First-principles data

monoclinic CaSiO3 in P21/c; HSE06; computed least direct gap: 6.75 eV; computed band gap with spin-orbit coupling: 6.74 eV
Ag5VS4Br2 in Amm2; r2SCAN; computed least direct gap: 0.61 eV
hexagonal Na2Cd2OTe2 in P63/mmc; r2SCAN; computed least direct gap: 1.58 eV
triclinic C15H13FO2 in P-1; r2SCAN+rVV10; computed least direct gap: 3.32 eV
triclinic Ni2P2Se3S3 in P1; HSE06; computed least direct gap: 2.68 eV
orthorhombic Cs2VI2Cl4 in Immm; HSE06; computed least direct gap: 1.42 eV
triclinic La3SbO7 in P-1; HSE06; computed least direct gap: 4.88 eV; computed band gap with spin-orbit coupling: 4.80 eV; computed least direct gap with spin-orbit coupling: 4.87 eV
monoclinic Li3TaO4 in C2/m; HSE06; computed least direct gap: 6.07 eV; vs measured: Li3TaO4 (alloy, Fm-3m): smallest direct gap = 4.95 eV (diffuse reflectance)